Computed values

tetragonal Ce1 Ge2 Ir2 in #129 was studied in r²SCAN, where its optical dielectric constant (real part, 633 nm) equals 3.7 and its optical dielectric constant (imaginary part, 633 nm) equals 20.
Cu2ZrS3 in P21/m was studied in r2SCAN+rVV10 shifted to the HSE06 gap, where its RI at 589 nm (vibration direction 31° from a) equals 3.06, its refractive index for 589 nm light polarised parallel to the b-axis equals 3.68 and its refractive index (589 nm, 38° from c) equals 3.71.
tetragonal Be5 P8 Zn7 in #115 was studied in r²SCAN, where its net spin moment equals 0.00 μ_B/atom.
Within r2SCAN+rVV10 with HSE06 band edges, P-4m2 Ga2AsP(112) [zincblende (110)] on F-43m SiC(110) is found to have a valence band offset of the film with respect to the substrate of 0.993 eV and a conduction band offset of the film with respect to the substrate of 0.529 eV.
Within HSE06+D3, zinc-blende indium arsenide is found to have an average volume per atom of 27.3 Å^3/atom. In experiments on it, the volume is 27.79 Å³/atom (diffraction).
Within r²SCAN, rhombohedral La2 Ru1 Zn3 in #166 is found to have a plasma frequency of 4.16 eV, an rms band velocity at the Fermi level of 4.00 ×10⁵ m/s, an interconnect figure of merit ρλ of 12.4 ×10⁻¹⁶ Ω m², a lowest free-carrier plasma energy of 3.54 eV, a largest principal plasma frequency of 4.44 eV and a resistivity–mean free path product along the best axis of 11.4 ×10⁻¹⁶ Ω m².
Within r2SCAN+rVV10, Cs2MgCrS4 in Fddd is found to have an electron mass parallel to the a-axis of 3.7 m_e and an electron effective mass along [010] of 10 m_e.
hexagonal Ag1 Ba2 Cu1 Sb2 in #187 was studied in r2SCAN+rVV10, where its principal component of the electric field gradient at the barium site equals -2.09 ×10²¹ V/m², its EFG asymmetry parameter η at the Ba site equals 0.00, its absolute value of eQV_zz/h at the barium nucleus equals 11.9 MHz, its highest nuclear quadrupole resonance frequency of barium equals 5.96 MHz, its principal component of the electric field gradient at the copper site equals 7.53 ×10²¹ V/m² and its EFG asymmetry parameter η at the Cu site equals 0.00.
CuAl2-type Ta2Ni was studied in r²SCAN, where its shear modulus of elasticity equals 98.2 GPa, its elastic modulus equals 258 GPa, its Poisson ratio (ν) equals 0.31, its mass per unit volume equals 15.1 g/cc, its bulk modulus B equals 232 GPa and its universal elastic anisotropy index equals 0.18.
orthorhombic Ge6 Tb4 Zn5 in #36 was studied in r²SCAN, where its plasma frequency equals 1.52 eV, its rms band velocity at the Fermi level equals 2.78 ×10⁵ m/s, its interconnect figure of merit ρλ equals 64.2 ×10⁻¹⁶ Ω m², its lowest free-carrier plasma energy equals 1.13 eV, its largest principal plasma frequency equals 1.71 eV and its resistivity–mean free path product along the best axis equals 49.8 ×10⁻¹⁶ Ω m².
Within r²SCAN, elpasolite cesium silver bismuth bromide (+1.5% biaxial strain parallel to (001), zero out-of-plane strain) is found to have a strain energy of 2.513 meV atom⁻¹ and an average in-plane normal stress (+ tensile, − compressive) of 0.760 GPa.
monoclinic P4S10 (phosphorus pentasulfide) in #9 was studied in r2SCAN+rVV10, where its calculated smallest direct band-gap energy E_g,dir equals 2.88 eV.